DFT results

BeF2 [I4/mcm] by r2SCAN+rVV10 => calculated least direct gap 9.46 eV
Li2CuPtO4 [P2/m] by HSE06 => calculated least direct gap 3.26 eV, calculated band gap with spin-orbit coupling 3.10 eV
Ba3Sn3Bi4 [R3m] by r2SCAN => calculated least direct gap 0.61 eV
C2H11N9O8 [Cc] by HSE06 => calculated least direct gap 4.71 eV, calculated band gap with spin-orbit coupling 4.68 eV
LaYSe3 [Pnma] by HSE06 => calculated least direct gap 1.22 eV, calculated band gap with spin-orbit coupling 1.12 eV
Ba2GeP2 [P21/c] by HSEsol => calculated least direct gap 1.14 eV, density 4.73 g/cm³, energy above competing phases -19 meV/atom
Cs2Cu2MnCl6 [C2/m] by HSE06 => calculated least direct gap 3.30 eV
CuAs3O8 [C2/m] by HSE06 => calculated least direct gap 1.12 eV, calculated band gap with spin-orbit coupling 0.96 eV, calculated least direct gap with spin-orbit coupling 1.11 eV
Zn3Mn3O8 [C2/m] by GW (G₀W₀@HSE06) => calculated least direct gap 2.47 eV, calculated band gap with spin-orbit coupling 2.07 eV, distance between the two spins' valence tops 1.70 eV, distance between the two spins' conduction bottoms 0.93 eV, quasiparticle weight at valence top 0.75, quasiparticle weight at conduction bottom 0.75
MgZn2O3 [Imm2] by r2SCAN => calculated least direct gap 1.99 eV; vs measured: MgZn2O3 (alloy, P63mc): band gap = 3.99 eV (film, optical transmission)
Y4N2SeS2 [C2/m] by r2SCAN => calculated least direct gap 1.79 eV
YOBr [R-3m] by HSE06 => calculated least direct gap 5.39 eV, calculated band gap with spin-orbit coupling 4.72 eV, calculated least direct gap with spin-orbit coupling 5.21 eV
Ga2Te2S [Cc] by HSE06 => calculated least direct gap 2.25 eV, calculated band gap with spin-orbit coupling 2.04 eV, calculated least direct gap with spin-orbit coupling 2.04 eV
H3PO3 [Pna21] by r2SCAN+rVV10 => calculated least direct gap 7.87 eV
FrCr5Se8 [C2/m] by HSE06 => calculated least direct gap 1.20 eV, calculated band gap with spin-orbit coupling 0.80 eV
Sr2Co2O5 [Cm] by r2SCAN+U => calculated least direct gap 2.15 eV